1. ErBa2PO6 (Fm-3m), +1.6% uniaxial deformation along [110]: PBEsol volume 13 Å³ per atom
2. PdTl2Se2 (Immm): PBEsol volume 25 Å³ per atom
3. ZnGaInO4 (R3m), biaxially strained by +1.5% in the (10-10) plane: PET-MAD-S 1.6 (machine-learned potential) volume 12 Å³ per atom
4. Cd2ZnNi2Pd (I4mm): SevenNet-0 (machine-learned potential) volume 15 Å³ per atom
5. Ga3N2As (P6_3mc): r²SCAN volume 15 Å³ per atom
6. NiMnZr8 (C2/m), -0.75% uniaxial deformation along [010]: PBEsol volume 20 Å³ per atom
7. TaNiPt (C2/m), at 1.5 GPa: r²SCAN volume 15 Å³ per atom
8. CaCu5-type Ni5La (P6/mmm): r2SCAN+D4 volume 14 Å³ per atom [observed: volume = 14.46 Å³/atom (diffraction)]
9. Pt2NiCu (P-1): HSE06 (remark: doubtful) volume 14 Å³ per atom
10. Ni4MoV (Pmmm), 1/1 superlattice: r²SCAN volume 12 Å³ per atom
11. InBa2Li4Sb3 (P-4m2): r2SCAN+rVV10 volume 26 Å³ per atom
12. GaCr2Ge (Cmcm): r²SCAN volume 15 Å³ per atom
13. Ga2MoZr2 (P4/mbm): r²SCAN volume 18 Å³ per atom
14. In6ScCa5 (Immm): r²SCAN volume 27 Å³ per atom
15. Al3Tm (Pm-3m): PET-OMat-S (machine-learned potential) volume 19 Å³ per atom
16. SrNiO3 (Pm-3m): r²SCAN volume 11 Å³ per atom
17. AlNiMg2 (P6_3/mmc): MACE-MPA-0 (machine-learned potential) volume 17 Å³ per atom
18. ScTlSe4 (P4/nbm): r2SCAN+rVV10 volume 25 Å³ per atom
19. InSnNi2 (P4/mmm): PBEsol volume 15 Å³ per atom
20. CuMg3Si2 (Pnma): r²SCAN volume 18 Å³ per atom
21. Sc4AlC2Sb (P-6m2): r²SCAN volume 18 Å³ per atom
22. Al4Cu2Ag (Cmmm): r²SCAN volume 15 Å³ per atom
23. Y3CrB7 (Cmcm): r²SCAN volume 12 Å³ per atom
24. Pd2HfLi2 (I4/mmm): r²SCAN volume 16 Å³ per atom